Computed values

## Al₅Rh₂Ta (I4/mmm, no. 139)
PET-OMat-S (machine-learned potential) results
V/N: 15 A^3/atom

## ordered HgSe₀.₅Te₀.₅ (P3m1, no. 156), uniaxial strain ε = +0.75% along [1-100]
DFT (PBEsol) results
V/N: 32 A^3/atom

## CO₂ (Pbcn, no. 60), under 8 GPa pressure
rVV10 results
V/N: 11 A^3/atom
experimental value: CO2 (Pa-3) at ambient pressure: volume 14.82 Å³/atom (150 K, diffraction)

## Al₃Mg₃Sb₃SO₂ (Cm, no. 8)
SevenNet-l3i5 (machine-learned potential) results
V/N: 22 A^3/atom

## HfCs₂Cl₄Br₂ (C2/m, no. 12)
PET-OMAD-S (machine-learned potential) results
V/N: 32 A^3/atom

## pyroxene-type GaBiO₃
HSE06+D3 results
V/N: 14 A^3/atom

## YLaSe₂ (R-3m, no. 166)
r2SCAN+rVV10 results
V/N: 26 A^3/atom

## Cu₆SiO₈ (F-43m, no. 216)
DFT (PBEsol) results
V/N: 15 A^3/atom

## Al₂BeTe₃Se (P1, no. 1), uniaxial strain ε = -3% along [100]
PET-MAD-S 1.6 (machine-learned potential) results
V/N: 27 A^3/atom

## CsNaSn2Sb2 (P-3m1)
WC results
V/N: 35 A^3/atom

## WCs₃O₃F₃ (R3, no. 146)
r2SCAN meta-GGA results
V/N: 22 A^3/atom

## SnRhNiMg (F-43m, no. 216)
r2SCAN meta-GGA results
V/N: 15 A^3/atom

## Ta₃TiMg₄N₈ (R-3m, no. 166)
r2SCAN meta-GGA results
V/N: 10 A^3/atom

## ordered Mg₀.₂Zn₀.₈Se (I-4m2, no. 119), -4.5% (001) biaxial strain
r2SCAN+D4 results
V/N: 22 A^3/atom

## Ni5AuSn6 (R-3)
TM results
V/N: 18 A^3/atom

## Cr₈Cu₃GeS₁₆ (R3m, no. 160)
r2SCAN meta-GGA results
V/N: 17 A^3/atom

## La4BBrCl4 (C2/m)
r2SCAN+rVV10 results
V/N: 30 A^3/atom

## spinel CdY₂S₄
DFT-LDA results
V/N: 24 A^3/atom

## Ta₃HfC₄ (Cmmm, no. 65)
DFT-LDA results
V/N: 11 A^3/atom

## SnTi₂N (P6₃/mmc, no. 194)
AM05 results
V/N: 14 A^3/atom

## SbAsTeSe2 (P21/c)
HSE06+D3 results
V/N: 26 A^3/atom

## Sn₂Zn₂MgSe₅ (R3m, no. 160)
r2SCAN meta-GGA results
V/N: 22 A^3/atom

## V₅Nb (Cmmm, no. 65)
HSE06 hybrid DFT results
V/N: 14 A^3/atom

## NaCsSe (P4₂/mmc, no. 131)
HSE06 hybrid DFT results
V/N: 41 A^3/atom
experimental value: NaCsSe (P4/nmm): volume 33.56 Å³/atom (diffraction)